Compound & Space group & System & Theory & Remark & Calculated band gap [eV] & experiment \\
\hline
NaCaVO$_{4}$ & Cmcm & - & DFT (r2SCAN) & - & 4.09 & - \\
MgCd$_{4}$O$_{5}$ & I$\bar{4}$ & - & hybrid DFT (HSE06) & - & 1.64 & - \\
CdPbGeO4 & Pmc21 & +1.6% biaxial strain in the (100) plane & HSEsol+SOC & doubtful & 0.34 & - \\
NaNpW$_{2}$O$_{8}$ & I$\bar{4}$ & - & hybrid DFT (HSE06) & - & 2.44 & - \\
RbCuCl$_{3}$(100) & I4/mcm & 7.0 Å thick film & DFT (r2SCAN) & - & 0.00 & - \\
Ga2PAs & P3m1 & +2.25% shear strain between [11-20] and [1-100] & hybrid DFT (HSE06) & - & 1.50 & unstrained Ga2PAs (alloy, F-43m): band gap 2.0 eV (300 K) \\
In$_{2}$GaBAs$_{4}$ & Pmm2 & - & hybrid DFT (HSE06) & - & 0.59 & - \\
CaNiCu & Imma & - & HSEsol & - & 0.00 & - \\
LaMn$_{4}$O(BO$_{3}$)$_{3}$ & Cm & - & hybrid DFT (HSE06) & - & 3.85 & - \\
PuNbO$_{4}$ & C2/c & - & hybrid DFT (HSE06) & - & 2.64 & - \\
TiRu$_{5}$Al$_{4}$ & P4/mmm & - & DFT (r2SCAN) & - & 0.00 & - \\
GeO2 & P21/c & - & hybrid DFT (HSE06) & - & 5.40 & GeO2 (rutile, P42/mnm): band gap 4.6 eV (single crystal, spectroscopic ellipsometry) \\